Calculated properties

Boltzmann equation in PET-MAD, on a structure that the potential relaxed and DFT didn't gives TaIrSn (F-43m) (temperature: 300, grain: 50) a MLIP-BTE ⟨κ_lat⟩ at room temperature of 15.20 W/(m·K), a largest principal value of the lattice thermal conductivity tensor at room temperature (machine learning interatomic potential, phonon BTE) of 15.20 W/(m·K), a lowest directional lattice thermal conductivity at room temperature from the Boltzmann transport equation with a machine-learning interatomic potential of 15.20 W/(m·K), a κ_L,max/κ_L,min at room temperature (MLIP, BTE) of 1.00, a MLIP-BTE average κ_lat at room temperature with no isotope scattering of 15.37 W/(m·K) and an average phonon broadening relative to mode frequency at room temperature from the BTE with a machine-learning force field of 0.59 %. r2SCAN predicts that Ti2MnIn (Cmmm) has a theoretical energy gap of 0.00 eV. r2SCAN gives Ba3RhO5 (P4/mbm) a shear modulus of 26.9 GPa, a Young's modulus E of 72.3 GPa, a Poisson's ratio ν of 0.34, a density of 6.13 g/cm^3, a B of 75.7 GPa and a universal anisotropic index of 0.72. r²SCAN+rVV10 gives Ba3GeP4 (Pnma) a barium 5p occupation number per atom of 6.0, a VBM-referenced center of mass of the occupied Ba 5p partial DOS of -12.94 eV, a germanium 4s occupation number per atom of 1.3, a VBM-referenced center of mass of the occupied Ge 4s partial DOS of -9.14 eV, a germanium 4p occupation number per atom of 2.5 and a phosphorus 3p occupation number per atom of 4.3. r²SCAN + spin-orbit coupling gives conduction-band electrons in spinel CdSc2S4 a peak τ-scaled power factor σS²/τ at room temperature of 2.2 ×10¹⁰ W/(m K² s), a peak τ-scaled power factor σS²/τ at 600 K of 5.9 ×10¹⁰ W/(m K² s) and a peak τ-scaled power factor σS²/τ at 900 K of 11 ×10¹⁰ W/(m K² s). HSE06+D3 predicts that orthorhombic perovskite SmScO3 (remark: 4f levels left out) has a theoretical energy gap of 6.31 eV. Experimentally, SmScO3 (Pnma) has a band gap of 5.55 eV (film, ellipsometry). r²SCAN+rVV10 predicts that GaSiAsO5 (P1) has a density of 4.06 g/cm^3, a formation energy with respect to competing phases of 47 meV/atom and an E_coh of 5.32 eV/atom. r2SCAN gives the (110) surface of CuAsO4 (I41md) (9.0 Å film) a surface EA of 7.61 eV.